First-principles data

Q: What does HSE06+D3(BJ) give for Sn replacing Sb (Sn$_\text{Sb}$) (site 2 of 2) in AuSb$_{4}$Te$_{7}$ [P-3m1] (site fraction 1/12)?
A: The density of states within about 0.4 eV of the Fermi energy is 0.310 states/eV per atom.

Q: What does r²SCAN give for a neutral vacant Pt site (Va$_\text{Pt}$) (8-fold site) in GaPt$_{3}$Sc$_{4}$ [R-3m] (32-atom simulation cell)?
A: The density of states within about 0.4 eV of the Fermi energy is 0.565 states/eV per atom.

Q: What does LDA give for Al$_{2}$Ti$_{3}$Hf$_{3}$ [Pmm2] (1/1 SL)?
A: The density of states within about 0.4 eV of the Fermi energy is 0.998 states/eV per atom.

Task: estimate the mBEEF result for Zn replacing Mn (Zn$_\text{Mn}$) in Al$_{12}$Mn [Im-3] (site fraction 1/4).
Answer: density of states within about 0.4 eV of the Fermi energy 0.330 states/eV per atom

Q: What does r²SCAN give for Pt$_{10}$Lu$_{2}$AsP [I4/mmm]?
A: The density of states within about 0.4 eV of the Fermi energy is 0.239 states/eV per atom and the mixing enthalpy with respect to P4/mmm LuPt$_{5}$As and P4/mmm LuPt$_{5}$P is 3.552 meV/atom.

Q: What does HISS give for a neutral vacant C site (Va$_\text{C}$) (next to 6 Hf) in TaHf$_{5}$C$_{2}$ [P3m1] (32-atom simulation cell)?
A: The density of states within about 0.4 eV of the Fermi energy is 0.567 states/eV per atom.

Task: estimate the GFN1-xTB (tight binding) result for WMoZr$_{2}$Se$_{8}$ [Pm] (2/2 SL) (remark: doubtful: it relaxed to a cell whose proportions differ from the given one's by over 8%).
Answer: density of states within about 0.4 eV of the Fermi energy 0.650 states/eV per atom

Q: What does r²SCAN give for Cd replacing Hf (Cd$_\text{Hf}$) (4-fold site) in Hf$_{3}$Ge$_{2}$ [P4/mbm] (site fraction 1/18)?
A: The density of states within about 0.4 eV of the Fermi energy is 0.482 states/eV per atom.

Task: estimate the r²SCAN result for Pd replacing Au (Pd$_\text{Au}$) (site 2 of 3) in Ga$_{3}$ZnAu$_{4}$Y$_{2}$ [C222] (site fraction 1/12).
Answer: density of states within about 0.4 eV of the Fermi energy 0.444 states/eV per atom

Q: What does r²SCAN give for Mo$_{14}$NbCu [Cmmm] (at p = 2 GPa)?
A: The density of states within about 0.4 eV of the Fermi energy is 0.623 states/eV per atom.

Q: What does PBEsol give for TaMo [P4mm]?
A: The density of states within about 0.4 eV of the Fermi energy is 0.674 states/eV per atom.

Task: estimate the r²SCAN+D3(BJ)+SOC result for CdI2-type zirconium ditelluride.
Answer: density of states within about 0.4 eV of the Fermi energy 0.253 states/eV per atom

Task: estimate the HSE06 result for neutral antisite Sn on the Pt sublattice (Sn$_\text{Pt}$) (next to 4 Pd and 8 Pt) in SnPdPt$_{6}$ [P4/mmm] (32-atom simulation cell).
Answer: density of states within about 0.4 eV of the Fermi energy 0.642 states/eV per atom

Task: estimate the r²SCAN result for As replacing Si (As$_\text{Si}$) in GaTi$_{6}$Si [P-6m2] (site fraction 1/6).
Answer: density of states within about 0.4 eV of the Fermi energy 0.875 states/eV per atom

Task: estimate the OFR2 result for IrTa [Pmma].
Answer: density of states within about 0.4 eV of the Fermi energy 0.767 states/eV per atom

Task: estimate the rev-vdW-DF2 result for Zn$_{4}$AgBa$_{2}$Ge$_{3}$ [P-4m2].
Answer: density of states within about 0.4 eV of the Fermi energy 0.347 states/eV per atom

Task: estimate the HSE06 result for V$_{3}$ZrTi$_{4}$C$_{4}$ [R3m].
Answer: density of states within about 0.4 eV of the Fermi energy 0.530 states/eV per atom

Q: What does LAK give for In$_{3}$AuPt [P2/m] (1/1 SL)?
A: The density of states within about 0.4 eV of the Fermi energy is 0.277 states/eV per atom.

Task: estimate the vdW-DF-cx result for Zn replacing Ga (Zn$_\text{Ga}$) (next to 5 Ga) in Ga$_{6}$CoBa [P4/mmm] (doped with 16.7% zinc).
Answer: density of states within about 0.4 eV of the Fermi energy 0.568 states/eV per atom

Task: estimate the PBEsol result for Zr replacing Ca (Zr$_\text{Ca}$) in NiRh$_{4}$Ca$_{2}$B$_{4}$ [Fmmm] (site fraction 1/8).
Answer: density of states within about 0.4 eV of the Fermi energy 0.249 states/eV per atom

Measurements on ZrMn6Ge6 (P6/mmm) find an ordered moment of 2.06 μB (for Mn, 300 K, neutron powder diffraction).
Task: estimate the HSE06 result for ZrMn6Ge6 [P6/mmm] (remark: doubtful: the cell isn't fully relaxed).
Answer: density of states within about 0.4 eV of the Fermi energy 0.415 states/eV per atom, spin polarisation near the Fermi level -36.02 % and maximum local spin moment 3.761 μB

Q: What does PBEsol give for a neutral N vacancy in Ga2NAs [R3m] (28-atom cell) (remark: doubtful)?
A: The density of states within about 0.4 eV of the Fermi energy is 0.171 states/eV per atom.

Q: What does r²SCAN give for SnZn5Se5Te [P3m1]?
A: The density of states within about 0.4 eV of the Fermi energy is 0.191 states/eV per atom.

Q: What does r²SCAN give for a neutral native Ca interstitial (Ca$_\text{i}$) in Al$_{9}$Ag$_{2}$Ca$_{3}$ [C2/m] (28-atom simulation cell)?
A: The density of states within about 0.4 eV of the Fermi energy is 0.326 states/eV per atom.

Q: What does r²SCAN give for Re replacing W (Re$_\text{W}$) in W$_{2}$Ta$_{3}$ [I4/mmm] (site fraction 1/10)?
A: The density of states within about 0.4 eV of the Fermi energy is 0.840 states/eV per atom.

Q: What does TPSS give for Au$_{2}$Ag$_{3}$Ca [Imm2]?
A: The density of states within about 0.4 eV of the Fermi energy is 0.377 states/eV per atom.

Q: What does PBEsol give for neutral antisite Cu on the Pt sublattice (Cu$_\text{Pt}$) (site 2 of 4) in InCu$_{2}$Pt$_{9}$ [P4/mmm] (24-atom simulation cell)?
A: The density of states within about 0.4 eV of the Fermi energy is 0.830 states/eV per atom.

Task: estimate the HSE06 result for YAsSb [P4/nmm].
Answer: density of states within about 0.4 eV of the Fermi energy 0.538 states/eV per atom

Q: What does MS-B86bl give for CdAl$_{2}$Pd$_{9}$ [P-3m1] (at the lattice parameters of Pd$_{9}$CdIn$_{2}$)?
A: The density of states within about 0.4 eV of the Fermi energy is 0.838 states/eV per atom.

Q: What does optB88-vdW give for Ga$_{2}$Cu$_{2}$MgSr [C2/m]?
A: The density of states within about 0.4 eV of the Fermi energy is 0.387 states/eV per atom.

Q: What does PBEsol give for Bi substituting for In in Pd3In [Pm-3m] (1 in 8)?
A: The density of states within about 0.4 eV of the Fermi energy is 0.705 states/eV per atom.

Task: estimate the r²SCAN result for Mo replacing Hf (Mo$_\text{Hf}$) in Hf$_{2}$PSe$_{2}$ [R-3m] (site fraction 1/14).
Answer: density of states within about 0.4 eV of the Fermi energy 0.255 states/eV per atom